Computed values

[DFT (r2SCAN)] CoGaMo (F4̄3m, cubic): V/N = 14.5 Å3/atom
[r2SCAN+rVV10] C₂H₂₀CuLi₂N₆O₂₂P₆ (P1̄, triclinic): V/N = 9.7 Å3/atom
[DFT (r2SCAN)] AsPd₃Sr (P4/nmm, tetragonal): V/N = 19.6 Å3/atom
[r2SCAN+rVV10] BaCeCuS₂Se (Cmcm, orthorhombic): V/N = 25.7 Å3/atom
[DFT (r2SCAN)] B₃Ca₄N₆Na (Im3̄m, cubic): V/N = 13.4 Å3/atom
[DFT (r2SCAN)] AuH₆Rb₃ (I4/mmm, tetragonal): V/N = 20.3 Å3/atom
[r2SCAN+rVV10+SOC] CdPt₁₀SbSi₂ (I4/mmm, tetragonal): V/N = 15.7 Å3/atom
[r2SCAN+D4] CF₃NSi (R3m, rhombohedral): V/N = 14.9 Å3/atom
[DFT (r2SCAN)] Ba₂LaMg₉ (R3̄m, rhombohedral): V/N = 30.1 Å3/atom
[DFT (r2SCAN)] SrCaZn2Ga2 (P-3m1): V/N = 22.6 Å3/atom
[DFT (r2SCAN)] AlCa₅Mg₂ (Pbam, orthorhombic): V/N = 32.6 Å3/atom
[r2SCAN+U] Ca₂NiO₈Ta₂ (C2/c, monoclinic): V/N = 12.1 Å3/atom
[DFT (r2SCAN)] Fe3Ni2 (Pmna): V/N = 11.4 Å3/atom
[DFT (r2SCAN)] half-Heusler AuLuPb: V/N = 25.2 Å3/atom
[DFT-PBEsol] AsBeNa (P4/nmm, tetragonal): V/N = 17.1 Å3/atom; vs measured: AsBeNa (P63/mmc): volume = 18.85 Å³/atom (diffraction)
[r2SCAN+D3(BJ)] ILaPt (P3̄m1, trigonal), (0001) plane strained biaxially by +1.5%: V/N = 32.9 Å3/atom